Crystal, Symmetry, System, Theory, Volume [Å³ per atom], experiment
PdCr2Se4, P-1, -, r²SCAN+rVV10, 19.7, -
tetragonal Na5GdMo4O16, "I41/a, No. 88", -, r2SCAN, 14.3, -
rhombohedral Fe7Ni, "R-3m, No. 166", -, EAM (force field), 11.7, -
tetragonal Ta2Au, "I4/mcm, No. 140", -, PBEsol, 17.8, -
orthorhombic NiAgCuAl, "Pmmm, No. 47", -, OFR2, 13.0, -
hexagonal SrAlSn, "P63mc, No. 186", -, LDA, 27.4, -
monoclinic Zr3FeGa3, "C2/m, No. 12", -, r2SCAN, 18.1, -
triclinic Cu2InAlTe2Se2, "P1, No. 1", -, r2SCAN, 25.8, -
hexagonal Ta2V3Ru, "P63/mmc, No. 194", -, r²SCAN+rVV10, 14.9, -
tetragonal NbF5, "P4/n, No. 85", at 6 gigapascals, PET-OMAD-S+D3(BJ) (machine-learned potential), 11.4, NbF5 (C2/m) at ambient pressure: volume = 14.72 Å³/atom (diffraction)
tetragonal Ti4PdAg3, "P4/mmm, No. 123", -, MACE-MPA-0 (machine-learned potential), 16.8, -
tetragonal SnSF2, "P4/nmm, No. 129", -, r2SCAN, 20.7, -
hexagonal Mn5Ge3, P63/mcm, +1.2% biaxial strain in the (0001) plane, CHGNet 0.3.0 (machine-learned potential), 13.9, -
monoclinic NaCu2(SO4)2(OH)·H2O, "Cm, No. 8", -, r2SCAN, 9.9, -
triclinic C24H16FeN10Se2, "P-1, No. 2", -, r²SCAN+rVV10, 10.7, -
TcCuF6, R-3, -, PET-MAD-S 1.6 (machine-learned potential), 12.1, -
cubic Zn2Co3MoS8, "P-43m, No. 215", -, r2SCAN, 16.2, -
Y8P3S4, C2/m, -, r2SCAN, 23.0, -
CSi3, P-4m2, -, PBEsol, 14.6, -
Nb6FeSb2, P-62m, -, r2SCAN, 18.2, -
tetragonal K8CaTe6, "I-42m, No. 121", -, r²SCAN+rVV10, 36.4, -
hexagonal SnTa2MoSe3S3, "P63, No. 173", -, r2SCAN, 22.3, -
monoclinic La4AuBr5, "C2/m, No. 12", -, PBEsol, 32.7, -
AgScSnSe4, Imma, -, r²SCAN+rVV10, 25.3, -